Calculated properties

HfCo5 (space group Cmmm)
functional: SevenNet-0 (machine-learned potential)
bulk modulus: 171 GPa

SrLa2HfO6 (space group R3)
functional: DFT-PBEsol
bulk modulus: 111 GPa

2H-molybdenum(IV) selenide
functional: DFT-r2SCAN
bulk modulus: 36 GPa
experiment: bulk modulus 45.7 GPa

PbGe2O6 (space group P21212)
functional: DFT-r2SCAN
bulk modulus: 205 GPa

CrWRh10 (space group Cm)
functional: PET-OMat-S (machine-learned potential)
bulk modulus: 250 GPa

Ba2Sr2Pt (space group C2/m)
functional: r2SCAN+rVV10
bulk modulus: 13 GPa

NaLaHf2O6 (space group R3)
functional: DFT-PBEsol
bulk modulus: 146 GPa

BiNiO3 (bismuth nickel oxide) (space group R3c)
functional: PET-OMAD-S (machine-learned potential)
bulk modulus: 141 GPa

NbTaInC (space group P-3m1)
functional: SevenNet-l3i5 (machine-learned potential)
bulk modulus: 163 GPa

Sc4Rh3Au (space group Pmmm)
functional: DFT-r2SCAN
bulk modulus: 140 GPa

Sr2CaInO (space group P4/mmm)
functional: r2SCAN+rVV10
bulk modulus: 47 GPa

cubic perovskite potassium vanadium trifluoride
functional: r2SCAN+U
bulk modulus: 75 GPa

Ta2AgZn (space group Cmm2)
functional: DFT-r2SCAN
bulk modulus: 149 GPa

Zr4AlGe7 (space group I-4m2)
functional: DFT-r2SCAN
bulk modulus: 118 GPa

Sr2IrC (space group I-42d)
functional: DFT-r2SCAN
bulk modulus: 51 GPa

In2VTe4 (space group P-3m1)
functional: r2SCAN+rVV10
bulk modulus: 29 GPa

MgCdSe2 (space group Amm2)
functional: PET-MAD-S 1.6 (machine-learned potential)
bulk modulus: 25 GPa

YPt2Cu (space group P4/mmm)
functional: DFT-HSE06
bulk modulus: 149 GPa

YPd4In3 (space group P4/mmm)
functional: DFT-r2SCAN
bulk modulus: 121 GPa

ZrAgSn (space group P-62m)
functional: DFT-r2SCAN
bulk modulus: 106 GPa

Nb3Fe8Cu (space group R3m)
functional: DFT-r2SCAN
bulk modulus: 156 GPa

Mg2GaSbO6 (space group R3)
functional: DFT-r2SCAN
bulk modulus: 184 GPa

α-Ta3Ge
functional: DFT-r2SCAN
bulk modulus: 211 GPa

Sc4BS3 (space group R-3m)
functional: DFT-r2SCAN
bulk modulus: 98 GPa

Cr3Al2Ge (space group P-3m1)
functional: DFT-r2SCAN
bulk modulus: 88 GPa

Mo12IrRh3 (space group Fm-3)
functional: SevenNet-0 (machine-learned potential)
bulk modulus: 275 GPa

AgCuO2 (space group C2/m)
functional: DFT-r2SCAN
bulk modulus: 64 GPa
experiment: bulk modulus 118.2 GPa (high-pressure X-ray powder diffraction to 36 GPa)

SrCa3O4 (space group Pm-3m)
functional: rigid-ion Morse (force field)
bulk modulus: 104 GPa

Fe4Al2O9 (space group P-3c1)
functional: DFT-r2SCAN
bulk modulus: 226 GPa

Mg2SeTe (space group P3m1)
functional: PET-OMAD-S (machine-learned potential)
bulk modulus: 39 GPa

Ca8CuSn2 (space group C2/m)
functional: DFT-r2SCAN
bulk modulus: 27 GPa

C12H10N2S2Sn (space group P-1)
functional: r2SCAN+rVV10
bulk modulus: 12 GPa